Reported measurements

[experimental] Cu2MnSb (Cu2MnAl type, Fm-3m, Z = 4): conventional cell volume = 226.5 Å³, or 14.16 Å³ per atom
[experimental] SrMg2Sb2 (P-3m1, Z = 1, polycrystal, powder X-ray diffraction): conventional cell volume = 149.7 Å³, or 29.94 Å³ per atom
[experimental] BaBOF3 (Pnma, 24 atoms per cell, diffraction): conventional cell volume = 340.1 Å³, or 14.17 Å³ per atom
[experimental] GdMg (CsCl type, Pm-3m, Z = 1): conventional cell volume = 54.31 Å³, or 27.16 Å³ per atom
[experimental] Fe3GeTe2 (P63/mmc, 12 atoms per cell, single crystal, 295 K, single-crystal X-ray diffraction): conventional cell volume = 225.3 Å³, or 18.78 Å³ per atom
[experimental] C8H8N2Na2O14U (P-1, Z = 1, 100 K, diffraction): conventional cell volume = 366 Å³, or 10.46 Å³ per atom
[experimental] MgTiO3 (geikielite, R-3, hexagonal axes, 30 atoms per cell, powder, 673 K, high-temperature XRD): conventional cell volume = 311 Å³, or 10.37 Å³ per atom
[experimental] MgNi2 (C36, P63/mmc, 24 atoms per cell): conventional cell volume = 315.6 Å³, or 13.15 Å³ per atom
[experimental] K2O(Al2O3)11 (β-alumina, P63/mmc, Z = 1, single crystal): conventional cell volume = 616.4 Å³, or 10.63 Å³ per atom
[experimental] TbAsO4 (I41/amd, Z = 4, diffraction): conventional cell volume = 317.7 Å³, or 13.24 Å³ per atom
[experimental] LiGa(CN)4 (P-43m, Z = 1, powder, quantitative X-ray diffraction): conventional cell volume = 202.7 Å³, or 20.27 Å³ per atom
[experimental] Li3Hg (Fm-3m, Z = 4, diffraction): conventional cell volume = 282.4 Å³, or 17.65 Å³ per atom
[experimental] Ba5Sm8Mn4O21 (I4/m, 76 atoms per cell, diffraction): conventional cell volume = 1158 Å³, or 15.24 Å³ per atom
[experimental] ZrN (fcc, Fm-3m, Z = 4): conventional cell volume = 97.34 Å³, or 12.17 Å³ per atom
[experimental] SmRh2 (Fd-3m, 24 atoms per cell, diffraction): conventional cell volume = 428.7 Å³, or 17.86 Å³ per atom
[experimental] AcOCl (PbFCl type, P4/nmm, Z = 2, X-ray diffraction): conventional cell volume = 127.1 Å³, or 21.18 Å³ per atom